DFT results

Task: estimate the PBEsol with spin–orbit coupling result for Y2RhIrAl in Imm2.
Answer: Drude plasma frequency 3.0 eV, Fermi-surface rms of the electron group velocity 0.37 ×10⁶ m/s, sum of the spin-up and spin-down DOS at the Fermi energy 0.50 per eV per atom, electron–phonon coupling constant λ 0.44, transport EPC parameter 0.40 and median phonon energy weighted by α_tr²F(ω)/ω 14 meV

Q: What does PBEsol give for MnCoGe in P3m1?
A: The plasma frequency per spin channel is 2.1 eV, the N(EF) per spin is 0.38 per eV per atom, the spin-resolved e–ph coupling parameter, either spin is 0.47 and the transport EPC parameter in each spin channel is 0.40.

Q: What does r2SCAN give for Sc4Se3S in Cmmm?
A: The plasma energy ħω_p along a is 2.9 eV, the b-axis plasma energy is 3.4 eV and the plasma energy along the c axis is 4.3 eV.

Task: estimate the r2SCAN result for Sc8CN3 in R-3m.
Answer: Drude plasma frequency 3.3 eV, Fermi-surface rms of the electron group velocity 0.35 ×10⁶ m/s, logarithmic average phonon frequency ω_log 33 meV, ħω̄_2 39 meV, electron-phonon coupling constant λ times mean square phonon energy 400 meV² and phonon energy at which the cumulative electron-phonon coupling λ(ω) reaches half its total 33 meV

Task: estimate the r2SCAN result for Li2Sm2Ge3 in Cmcm.
Answer: Drude plasma frequency 2.1 eV, Fermi-surface rms of the electron group velocity 0.42 ×10⁶ m/s, logarithmic average phonon frequency ω_log 15 meV, ħω̄_2 19 meV, electron-phonon coupling constant λ times mean square phonon energy 92 meV² and phonon energy at which the cumulative electron-phonon coupling λ(ω) reaches half its total 15 meV

Q: What does r2SCAN give for CuGe in P6_3/mmc?
A: The Drude plasma frequency is 8.7 eV, the Fermi-surface rms of the electron group velocity is 1.17 ×10⁶ m/s, the logarithmic average phonon frequency ω_log is 10 meV, the ħω̄_2 is 13 meV, the electron-phonon coupling constant λ times mean square phonon energy is 110 meV² and the phonon energy at which the cumulative electron-phonon coupling λ(ω) reaches half its total is 9.4 meV.

Task: estimate the r2SCAN result for SrLaAgSi3 in Fmmm.
Answer: Drude plasma frequency 2.9 eV, Fermi-surface rms of the electron group velocity 0.39 ×10⁶ m/s, sum of the spin-up and spin-down DOS at the Fermi energy 0.48 per eV per atom, electron–phonon coupling constant λ 0.57, transport EPC parameter 0.57 and median phonon energy weighted by α_tr²F(ω)/ω 14 meV

Task: estimate the r2SCAN result for TiGeSb in P4/nmm.
Answer: Drude plasma frequency 4.1 eV, Fermi-surface rms of the electron group velocity 0.54 ×10⁶ m/s, logarithmic average phonon frequency ω_log 20 meV, ħω̄_2 23 meV, electron-phonon coupling constant λ times mean square phonon energy 180 meV² and phonon energy at which the cumulative electron-phonon coupling λ(ω) reaches half its total 19 meV

Q: What does r2SCAN give for ZrB12 in Fm-3m?
A: The Drude plasma frequency is 6.6 eV, the Fermi-surface rms of the electron group velocity is 1.18 ×10⁶ m/s, the logarithmic average phonon frequency ω_log is 20 meV, the ħω̄_2 is 42 meV, the electron-phonon coupling constant λ times mean square phonon energy is 1300 meV² and the phonon energy at which the cumulative electron-phonon coupling λ(ω) reaches half its total is 14 meV.
Experimentally, ZrB12 (Fm-3m) has a plasma energy of 5.5 eV (at 25 K, by infrared reflectivity and ellipsometry, on a single crystal).

Task: estimate the r2SCAN result for LiTbCu2P2 in P-3m1.
Answer: plasma energy ħω_p along a 1.9 eV and plasma energy along the c axis 2.1 eV

Q: What does r2SCAN give for PrPtSb in P63mc?
A: The Drude plasma frequency is 2.4 eV, the Fermi-surface rms of the electron group velocity is 0.45 ×10⁶ m/s, the sum of the spin-up and spin-down DOS at the Fermi energy is 0.26 per eV per atom, the electron–phonon coupling constant λ is 0.29, the transport EPC parameter is 0.27 and the median phonon energy weighted by α_tr²F(ω)/ω is 10 meV.

Task: estimate the PBEsol result for ScFe4Ga4Al4 in I4/mmm.
Answer: ωp for majority-spin electrons 2.7 eV, majority-spin DOS at EF 0.17 per eV per atom, electron-phonon coupling strength in the majority-spin channel 0.27, majority-spin transport electron-phonon coupling constant 0.26, ωp for minority-spin electrons 2.5 eV and minority-spin DOS at EF 0.35 per eV per atom

Task: estimate the r2SCAN result for alpha-WB in I4_1/amd.
Answer: plasma energy ħω_p along a 6.3 eV and plasma energy along the c axis 5.0 eV

Task: estimate the r2SCAN result for HfPdGa in P-62c.
Answer: Drude plasma frequency 1.9 eV, Fermi-surface rms of the electron group velocity 0.25 ×10⁶ m/s, sum of the spin-up and spin-down DOS at the Fermi energy 0.35 per eV per atom, electron–phonon coupling constant λ 0.56, transport EPC parameter 0.68 and median phonon energy weighted by α_tr²F(ω)/ω 8.9 meV

Q: What does r2SCAN give for DyOsB2 in Pnma?
A: The Drude plasma frequency is 1.9 eV, the Fermi-surface rms of the electron group velocity is 0.22 ×10⁶ m/s, the logarithmic average phonon frequency ω_log is 24 meV, the ħω̄_2 is 38 meV, the electron-phonon coupling constant λ times mean square phonon energy is 900 meV² and the phonon energy at which the cumulative electron-phonon coupling λ(ω) reaches half its total is 17 meV.

Task: estimate the PBEsol with spin–orbit coupling result for Sb2AsTe in R-3m.
Answer: Drude plasma frequency 9.0 eV, Fermi-surface rms of the electron group velocity 1.17 ×10⁶ m/s, logarithmic average phonon frequency ω_log 7.8 meV, ħω̄_2 10 meV, electron-phonon coupling constant λ times mean square phonon energy 110 meV² and phonon energy at which the cumulative electron-phonon coupling λ(ω) reaches half its total 9.5 meV